Simulation summary

crystal & symmetry & method & remark & result & lab value \\
\hline
Ba$_3$InSb$_2$O$_9$ & #164 & DFT-r2SCAN & - & energy above hull 33 meV/atom; cohesive energy 4.94 eV/atom; states at Fermi level 0.05 per eV per atom; unenhanced Sommerfeld coefficient 1.8 mJ/(mol K²); density 6.93 g/cm³; formation energy with spin-orbit coupling -2.323 eV/atom & - \\
Cs2Ni3S4 & P63/mmc & r2SCAN+rVV10 & - & vibrational entropy (50 K) 43.2 J/(mol K); vibrational entropy (100 K) 108.0 J/(mol K); vibrational entropy (200 K) 214.2 J/(mol K); vibrational entropy (298 K) 291.6 J/(mol K); vibrational entropy (600 K) 440.1 J/(mol K); vibrational entropy (1000 K) 553.5 J/(mol K) & - \\
TlCr$_3$S$_5$ & #12 & DFT-r2SCAN & - & isochoric heat capacity (50 K) 44.1 J/(mol K); isochoric heat capacity (100 K) 105.3 J/(mol K); isochoric heat capacity (200 K) 176.4 J/(mol K); isochoric heat capacity (298 K) 200.7 J/(mol K); isochoric heat capacity (600 K) 217.8 J/(mol K); isochoric heat capacity (1000 K) 222.3 J/(mol K) & - \\
Y$_2$PdGe$_3$ & #191 & DFT-r2SCAN & - & energy above hull 7 meV/atom; cohesive energy 4.88 eV/atom; states at Fermi level 0.33 per eV per atom; unenhanced Sommerfeld coefficient 4.62 mJ/(mol K²); density 6.74 g/cm³ & - \\
Y$_2$AlS & #63 & DFT-r2SCAN & - & energy above hull 2 meV/atom; cohesive energy 5.08 eV/atom; states at Fermi level 0.51 per eV per atom; unenhanced Sommerfeld coefficient 4.76 mJ/(mol K²); density 4.26 g/cm³ & - \\
amorphous Sb2Te3 & - & r2SCAN+rVV10 & a learned potential made the glass & vibrational entropy at 300 K 6.12 k_B per atom; zero-point energy 16.6 meV/atom & - \\
lanthanum orthovanadate (LaVO$_4$) & #88 & r2SCAN, harmonic & - & ratio of the lowest phonon gap's upper edge to its lower (1 if there is no gap) by r2SCAN 1.04; zero-point energy by r2SCAN 67.9 meV per atom; vibrational entropy at 298 K by r2SCAN 125.4 J/(mol K) & - \\
HfCo & #71 & DFT-r2SCAN & - & energy above hull 109 meV/atom; cohesive energy 5.85 eV/atom; states at Fermi level 0.52 per eV per atom; unenhanced Sommerfeld coefficient 2.48 mJ/(mol K²); density 12.52 g/cm³; formation energy with spin-orbit coupling -0.314 eV/atom & HfCo (Pm-3m): formation enthalpy -85.7 kJ/mol (by direct synthesis calorimetry) \\
Ca3N & P63/mcm & r2SCAN+rVV10 & - & energy above hull 28 meV/atom; cohesive energy 3.53 eV/atom; states at Fermi level 0.46 per eV per atom; unenhanced Sommerfeld coefficient 4.32 mJ/(mol K²); density 1.91 g/cm³ & - \\
nitratine (nitrate of soda) (NaNO3) & - & DFT-r2SCAN & - & vibrational entropy (50 K) 11.0 J/(mol K); vibrational entropy (100 K) 36.5 J/(mol K); vibrational entropy (200 K) 78.0 J/(mol K); vibrational entropy (298 K) 108.5 J/(mol K); vibrational entropy (600 K) 174.0 J/(mol K); vibrational entropy (1000 K) 230.5 J/(mol K) & standard entropy 116 J/(mol K) (298 K) \\
VMo$_3$ & #225 & DFT-PBEsol & - & lowest optical phonon at the zone centre (negative if imaginary) 225.1 cm⁻¹; mean linear thermal expansion coefficient at 300 K 5.091 10⁻⁶/K; mean Grüneisen parameter at 300 K 1.538; heat capacity at constant pressure at 300 K 93.20 J/(mol K); entropy at 298.15 K 105.80 J/(mol K) & - \\
TiInBr$_6$ & #148 & PBEsol+DMFT & - & electronic heat capacity coefficient γ 11.456 mJ/(mol K²) & - \\
TiVMoGa & #216 & DFT-r2SCAN & - & energy above hull 62 meV/atom; cohesive energy 4.75 eV/atom; states at Fermi level 0.42 per eV per atom; unenhanced Sommerfeld coefficient 3.92 mJ/(mol K²); density 7.39 g/cm³ & - \\
La$_3$Pt$_4$Zn$_2$ & #12 & DFT-r2SCAN & - & energy above hull 20 meV/atom; cohesive energy 5.22 eV/atom; states at Fermi level 0.57 per eV per atom; unenhanced Sommerfeld coefficient 12.06 mJ/(mol K²); density 11.11 g/cm³; formation energy with spin-orbit coupling -1.020 eV/atom & - \\
CsCl-type LuPd & - & DFT-r2SCAN & - & energy above hull 7 meV/atom; cohesive energy 5.16 eV/atom; states at Fermi level 0.52 per eV per atom; unenhanced Sommerfeld coefficient 2.44 mJ/(mol K²); density 11.72 g/cm³ & - \\
Hf$_2$IrSi$_2$ & #71 & DFT-r2SCAN & - & energy above hull 45 meV/atom; cohesive energy 6.83 eV/atom; states at Fermi level 0.52 per eV per atom; unenhanced Sommerfeld coefficient 6.10 mJ/(mol K²); density 12.39 g/cm³; formation energy with spin-orbit coupling -0.996 eV/atom & - \\